DFT results

According to HSE06, FeTlO2 (space group P-62c) has a calculated band gap Eg of 2.73 eV.
At the r2SCAN level, Al2Ga9In (space group P4/mmm) shows a calculated band gap Eg of 0.00 eV.
At the r2SCAN+SOC level, the (100) facet of PbCs2F2Cl2 (space group I4/mmm) (12.2 Å thick film) shows a calculated band gap Eg of 3.09 eV.
At the HSE06 level, SiO2 (space group Ima2) shows a calculated band gap Eg of 7.45 eV. As measured, SiO2 (phase not stated) has a band gap of 9.0 eV (indirect).
According to optB88-vdW, Bi2SnMg (space group Pmmn) has a calculated band gap Eg of 0.00 eV.
At the G0W0 with spin-orbit coupling level, InNaSe2 (space group R-3m) shows a calculated band gap Eg of 2.20 eV.
According to PBEsol, CdCo2Sc (space group C2/m) has a calculated band gap Eg of 0.00 eV.
According to r2SCAN+rVV10, KTlAg2Cl6 (space group R3) has a calculated band gap Eg of 0.97 eV.
According to WC, IrPtBa2Sb2 (space group P-6m2) has a calculated band gap Eg of 0.00 eV.
At the r2SCAN level, Rb3K3Hg3Te2Se (space group Imm2) (at 2 GPa) shows a calculated band gap Eg of 2.33 eV.
At the r2SCAN level, Ir2RbF11 (space group Ibam) shows a calculated band gap Eg of 0.35 eV.
According to HSE06, Sc2S3-type Lu2Se3 has a calculated band gap Eg of 1.97 eV.
At the PBEsol level, WTaHfB2 (space group P4/mbm) shows a calculated band gap Eg of 0.00 eV.
According to HSE06, the (001) facet of HgK2Cl4 (space group C2/m) (6.9 Å thick film) has a calculated band gap Eg of 4.45 eV.
According to HSE06, C16H12AgClN2O4S (space group P-1) has a calculated band gap Eg of 3.76 eV.
According to HSE06, Pb2Sr3Ba (space group Pmc2_1) has a calculated band gap Eg of 0.39 eV.
At the r2SCAN level, V12GaAl3 (space group Pmmm) shows a calculated band gap Eg of 0.00 eV.
According to HSE06, GdAlO3 perovskite (space group Pnma) has a calculated band gap Eg of 6.83 eV. Measurements on GdAlO3 (Pnma) find an optical gap of 7.08 eV (host exciton energy).
According to HSE06, Pu3Ba4NaO12 (space group C2/m) has a calculated band gap Eg of 2.74 eV.
According to HSE06, Bi2Sn2TeS4 (space group Cm) has a calculated band gap Eg of 0.55 eV.
At the LDA level, MgBi2O6 (space group P42/mnm) (+1% biaxial strain in the (001) plane) (remark: doubtful: the k-points may have missed a band edge, or a crossing of bands) shows a calculated band gap Eg of 0.18 eV. Experiment gives unstrained MgBi2O6 (P42/mnm) an optical gap of 1.61 eV (diffuse reflectance).
According to HSE06, ZnNa2GeO4 (space group Pc) has a calculated band gap Eg of 4.60 eV.
At the TM level, the (100) facet of ZrHf4C2N3 (space group C2/m) (9.3 Å thick film) shows a calculated band gap Eg of 0.00 eV.
At the G0W0 with spin-orbit coupling level, InZn2AgTe4 (space group I-4) shows a calculated band gap Eg of 1.24 eV.
At the r2SCAN+rVV10 level, Y2CoPt3Si4 (space group P-4m2) shows a calculated band gap Eg of 0.00 eV.
According to HSE06, ZnMnTi2O6 (space group R3) has a calculated band gap Eg of 3.40 eV.
At the r2SCAN level, Ca4PCl5 (space group C2/m) (at the lattice parameters of Ca4PBr5) shows a calculated band gap Eg of 2.50 eV.
At the HSE06 level, HfAg2CaF8 (space group Pmmm) shows a calculated band gap Eg of 4.52 eV.
At the HSE06 level, SrGeV2O8 (space group C2/m) shows a calculated band gap Eg of 4.61 eV.
According to HSE06, Be3Mg3SeTe5 (space group P3m1) has a calculated band gap Eg of 2.85 eV.
According to LDA, Fr2CsAuF6 (space group Fm-3m) has a calculated band gap Eg of 0.00 eV.
According to r2SCAN, Cu2NiSn (space group R3m) (at 10 GPa) has a calculated band gap Eg of 0.00 eV.